Simulation summary

According to HSE06, CoZn₃Te₄ in P-42m has a calculated band gap of 2.22 eV.

At the HSE06 level, Sr₅Si₂N₆ in C2/m shows a calculated band gap of 3.00 eV.

At the HSE06 level, C12H12N2O2S2 in P-1 shows a calculated band gap of 4.13 eV.

According to HSE06+D3, CO₂ in Pbcn (at 2 GPa) has a calculated band gap of 8.48 eV.

At the HSEsol level, SrLa₂Te₂F₄ in I4/mmm shows a calculated band gap of 1.18 eV.

At the HSE06 level, Ru₂Se₃S in P2₁ shows a calculated band gap of 1.28 eV.

At the r2SCAN level, Sc₄CoRu₃ in I4/mmm shows a calculated band gap of 0.00 eV.

At the r2SCAN level, Li₂O in P-3 shows a calculated band gap of 5.73 eV. In the lab, Li2O (Fm-3m) shows a band gap of 8.0 eV (single crystal).

At the r²SCAN+U level, K₂NaFe₃O₆ in Cmc2₁ shows a calculated band gap of 3.00 eV.

At the WC level, ZnMnF₆ in R-3 (on the lattice of ZnIrF6) shows a calculated band gap of 1.99 eV.

According to G0W0 with spin-orbit coupling, Be₂TeSe in I-42d has a calculated band gap of 3.39 eV.

According to HSE06, AlB₃As₄ in R3m (at 20 GPa) has a calculated band gap of 0.00 eV.

At the HSE06 level, Al₈Ge in I4/mmm shows a calculated band gap of 0.00 eV.

According to r2SCAN, Ca₆In₂O in Fm-3m has a calculated band gap of 0.00 eV.

According to LDA, CuPdZnGa in F-43m has a calculated band gap of 0.00 eV.

According to HSE06, CsTlCeCl6 in P-31c has a calculated band gap of 2.63 eV.

According to r2SCAN, MgRh2Sb in Fm-3m has a calculated band gap of 0.00 eV.

According to r²SCAN+rVV10, Li(H₂S)(SH) in C2/m has a calculated band gap of 4.36 eV.

According to DD-RSH-CAM, Mg₂CdHgSe₄ in Pm (+1% biaxial strain in the (100) plane) has a calculated band gap of 2.29 eV.

At the PBE0 level, pyrochlore La₂Sn₂O₇ (+2.25% shear strain between [001] and [110]) shows a calculated band gap of 5.19 eV. Experiment gives unstrained La2Sn2O7 (cubic, Fd-3m) an optical gap of 3.93 eV (hydrothermal powder, 13 nm crystallites, from absorption edge, UV-vis diffuse reflectance).

At the HSE06 level, CdZnCo2F8 in Cmmm shows a calculated band gap of 4.16 eV.

According to HSE06, FeNb₅O₁₄ in P-1 has a calculated band gap of 3.26 eV.

According to r²SCAN+rVV10, Rb₃Os₂Br₉ in P6₃/mmc has a calculated band gap of 0.61 eV.

According to HSE06, Ga2Al3InN6 in P1 has a calculated band gap of 3.44 eV.

According to r2SCAN, Ba₂BiNbO₆ in R-3 has a calculated band gap of 2.43 eV. Experiment gives Ba2BiNbO6 (double perovskite, R-3) a band gap of 2.8 eV (film, 300 K, UV-vis-NIR absorption).

At the HSE06 level, SeS2 in P-3m1 shows a calculated band gap of 1.00 eV.

At the HSE06 level, Y3Si in Pm-3m shows a calculated band gap of 0.00 eV.

According to r²SCAN+U, SrMoO3 in C2/m has a calculated band gap of 0.83 eV.

At the RS-DDH level, LaYbH2O4 in Pm (remark: 4f levels left out) shows a calculated band gap of 6.19 eV.

At the r²SCAN+rVV10 level, C8H24Ge2InP in P-1 shows a calculated band gap of 4.09 eV.

At the r²SCAN+rVV10 level, As2Se3 in P-1 shows a calculated band gap of 1.42 eV. When As2Se3 (amorphous) is measured, the optical gap is 1.7 eV (optical absorption edge).

According to HISS, YCo₂Zn(11-20) surface in R3m (8.0 Å film) has a calculated band gap of 0.00 eV.